Within r2SCAN+rVV10, MnLaSbO [P4/nmm, #129] is found to have a volume magnetization μ_0M of 0.00 T.

Within PBE+D3(BJ), a sheet of InS [P63/mmc] (3 layers) is found to have a cleaving energy of 0.30 J m-2.

β-cristobalite SiO2 [I-42d] (+2% biaxial strain in the (001) plane, other dimensions held) was studied in DFT (LDA), where its calculated direct gap E_g,dir equals 5.491 eV. As measured, unstrained SiO2 (P42/mnm) has an optical gap of 8.75 eV (single crystal, 290 K, optical absorption threshold).

LaSb3 [Pm-3m] was studied in PBEsol with the coupling to phonons, where its Sommerfeld constant γ equals 11.07 mJ/(mol K²).